Calculated properties

Compound; Symmetry; Case; Theory; Atomic volume [Å³/atom]; experimental value
CaMgP₄Si₂; I4̄, No. 82; -; PET-OMat-S (machine-learned potential); 21; -
GaPt₂SbZr₂; I4̄2d, No. 122; -; PET-MAD-S 1.6 (machine-learned potential); 21; -
Cu₂GaY₂; Cmmm, No. 65; -; r2SCAN+rVV10; 20; -
Ir₂LaNi; R3̄m, No. 166; -; r2SCAN; 17; -
CoGa₂; Fddd, No. 70; -; r2SCAN; 14; -
BrRb₃Te; Pnma, No. 62; -; r2SCAN+rVV10; 41; -
CsF₈GaSn₂; P1̄, No. 2; -; r2SCAN; 18; -
Ag2CdSiTe2Se2; C2; -; r2SCAN+rVV10; 28; -
magnesium hafnate; Pc, No. 7; -; r2SCAN; 11; -
CdCe₂Pt₂; P4/mbm, No. 127; -; r2SCAN; 24; -
Au₃LiY₄; P4/mmm, No. 123; (001)-plane biaxial strain: -2.4%; vdW-DF-C09; 22; -
CaFe₂O₈P₂; C2/c, No. 15; -; r2SCAN+U; 12; -
BGe₂Mn₆; P6̄2m, No. 189; uniaxial [112̄0] strain of +1.5%; SevenNet-l3i5 (machine-learned potential); 11; -
H₉KRbRe; Pnma, No. 62; -; r2SCAN; 13; -
Br₂Cs₂ITl; I4/mmm, No. 139; -; r2SCAN+rVV10; 45; -
Mg₂O₃V; Immm, No. 71; uniaxial [010] strain of -1%; PBEsol; 9; -
MnPa₂S₆Tl₂; C2/m, No. 12; -; r2SCAN+rVV10; 28; -
Li₂Nb₂SSe₃; P3m1, No. 156; uniaxial [112̄0] strain of -1.5%; PBEsol; 17; -
defect chalcopyrite mercury thiogallate; -; -; B3LYP; 24; volume 22.21 Å³/atom (diffraction)
NaPPtS₄; I4/mcm, No. 140; -; r2SCAN+D3(BJ)-ATM; 23; -
Ba₂F₆Hg; P2₁/c, No. 14; -; r2SCAN; 19; -
CaSc2Mg3; P4/mmm; -; r2SCAN; 26; -
Nb2Co3Zn2; R-3m; spins ferromagnetic; r2SCAN-L; 14; -
La₂PdZn; Amm2, No. 38; -; LDA; 24; -